DFT results

1. Ba<sub>2</sub>BiSbS<sub>5</sub> [Cmc2<sub>1</sub>]: r2SCAN+rVV10 hull distance 75 meV per atom, atomization energy per atom 4.10 eV per atom, ρ 5.07 g/cm3, DFT+SOC formation energy -1.263 eV per atom
2. HfGa<sub>2</sub>Al<sub>6</sub> [C2/m]: DFT-r2SCAN volume per atom 16.7 Å³ per atom
3. CuAuCdO [P4mm]: DFT-r2SCAN net spin moment 0.00 μ_B/atom
4. CdAl4Sb4S [R3m]: DFT-r2SCAN ordinary refractive index 3.034, refractive index for polarisation parallel to the c-axis 3.025
5. AlB2-type CaSi<sub>2</sub>: AM05 electronic density of states near the Fermi level (within about 0.4 eV) 0.489 states/eV per atom
6. spinel ZnCo<sub>2</sub>O<sub>4</sub>: r2SCAN+U bulk/shear modulus ratio 2.43, v<sub>l</sub> 7.54 km s⁻¹, shear sound velocity 3.89 km s⁻¹, average speed of sound 4.35 km s⁻¹, Debye temperature T<sub>D</sub> 614 K, minimum phonon thermal conductivity 1.9 W/m·K
7. D03 Cu<sub>3</sub>Al, dilute limit of Ca doping: DFT-r2SCAN (remark: it replaces Al) enthalpy of solution at saturation 2.12 eV, volume difference relative to the pure host 12.6 Å³ per solute atom
8. iridarsenite (IrAs<sub>2</sub>), hole carriers: HSE06 + SOC Seebeck coefficient S at T = 600 K and doping concentration 1e+18 cm⁻³ 652 μV/K, Seebeck coefficient S at T = 600 K and doping concentration 1e+19 cm⁻³ 455 μV/K, Seebeck coefficient S at T = 600 K and doping concentration 1e+20 cm⁻³ 270 μV/K, Seebeck coefficient S at T = 600 K and doping concentration 1e+21 cm⁻³ 118 μV/K
9. PrPtGa [Pnma]: DFT-r2SCAN electric field gradient V<sub>zz</sub> at Ga 5.58 ×10²¹ V/m², Ga-site field-gradient asymmetry parameter 0.27, magnitude of the Ga quadrupole coupling constant 23.1 MHz, highest ν<sub>NQR</sub>(Ga) 11.7 MHz
10. CsKReS<sub>4</sub> [P2<sub>1</sub>/m]: r2SCAN+rVV10 magnitude of the Re spin magnetic moment with spin-orbit coupling 0.43 μB, net spin moment with SOC 0.97 μB per formula unit
11. InNpI<sub>6</sub> [C2]: r2SCAN+rVV10 magnitude of the Np spin magnetic moment with spin-orbit coupling 3.70 μB
12. BaMg<sub>2</sub>AuGe [I4mm]: DFT-r2SCAN spectral reflectance R(λ) at 450 nm 54 %, spectral reflectance R(λ) at 550 nm 57 %, spectral reflectance R(λ) at 633 nm 56 %, spectral reflectance R(λ) at 650 nm 54 %
13. Cs<sub>5</sub>AuPoO<sub>2</sub> [P4/mmm]: r2SCAN+rVV10 hull distance 0.0 meV per atom, atomization energy per atom 2.94 eV per atom, ρ 5.30 g/cm3, DFT+SOC formation energy -1.155 eV per atom
14. Li<sub>3</sub>(TeO<sub>3</sub>)(OH) [P2<sub>1</sub>/m]: r2SCAN+rVV10 shifted to the HSE06 gap static refractive index n(0) 1.75, high-frequency dielectric constant ε<sub>∞</sub> 3.08, 589 nm refractive index 1.79, long-wavelength refractive-index anisotropy 0.093, birefringence at 589 nm 0.105, Abbe number (ν<sub>d</sub>) 33
15. PtSi(101) [Pnma]/GaGeTe(0001) [R-3m]: r2SCAN+rVV10 with HSE06 band edges (remark: this method failed a lab check: a barrier's change between two metals on one substrate) φ<sub>Bn</sub> 0.367 eV, φ<sub>Bp</sub> 0.437 eV
16. Ca<sub>3</sub>Pd<sub>4</sub>Al<sub>4</sub> [Immm]: DFT-r2SCAN electric field gradient V<sub>zz</sub> at Al 1.12 ×10²¹ V/m², Al-site field-gradient asymmetry parameter 0.65, magnitude of the Al quadrupole coupling constant 3.98 MHz, highest ν<sub>NQR</sub>(Al) 1.12 MHz
17. Cd<sub>4</sub>ZnSe<sub>2</sub>Te<sub>3</sub> [R3m], at the lattice parameters of Hg<sub>4</sub>ZnSe<sub>2</sub>Te<sub>3</sub>: DFT-HSE06 calculated band gap E<sub>g</sub> 0.96 eV
18. Cu2ZnSnS4 [Pmn21], at 300 K: DFT-r2SCAN lattice thermal conductivity 9.0 W/m·K, κ<sub>lat</sub> without phonon-isotope scattering 9.1 W/m·K, lattice thermal conductivity of a polycrystal with 100 nm grains 3.6 W/m·K, phonon thermal diffusivity 4.7 mm²/s, C<sub>V</sub>/V 1.91 MJ/(m³ K), heat-capacity-weighted anharmonic linewidth (% of frequency) 2.0 [lab value: Cu2ZnSnS4 (I-4): thermal conductivity = 5.1 W/(m K) (single crystal, 295 K, 3-omega method)]
19. RuB2 [Pmmn], +1.5% shear strain between [001] and [100]: DFT-r2SCAN electronic density of states near the Fermi level (within about 0.2 eV) 0.190 states/eV per atom, E<sub>strained</sub> − E<sub>unstrained</sub> 0.703 meV per atom, τ 1.678 GPa
20. Sb<sub>2</sub>O<sub>5</sub> [C2/c]: DFT-r2SCAN B<sub>0</sub> 151 GPa
21. Y<sub>6</sub>ZnBi<sub>2</sub> [P-62m]: r2SCAN+rVV10 Y 4d PDOS at E<sub>F</sub> (states/eV/Y atom) 0.50, Zn 3d PDOS at E<sub>F</sub> (states/eV/Zn atom) 0.010, Bi 6s PDOS at E<sub>F</sub> (states/eV/Bi atom) 0.003, Bi 6p PDOS at E<sub>F</sub> (states/eV/Bi atom) 0.065
22. Ti3Ga2N [P4132]: r2SCAN with the coupling to phonons electronic specific heat coefficient γ calculated with r2SCAN 13.58 mJ/(mol K²)
23. 3C-SiC(100)–VSb<sub>2</sub> interface: r2SCAN with HSE06 band edges (remark: this method failed its lab check) φ<sub>Bn</sub> 0.59 eV, φ<sub>Bp</sub> 1.63 eV
24. Sr<sub>2</sub>Zn<sub>2</sub>Si [C2/m]: DFT-r2SCAN elastic constant C<sub>11</sub> 66.2 GPa, elastic constant C<sub>12</sub> 22.3 GPa, elastic constant C<sub>13</sub> 24.3 GPa, elastic constant C<sub>22</sub> 85.0 GPa, elastic constant C<sub>23</sub> 21.1 GPa, elastic constant C<sub>33</sub> 75.2 GPa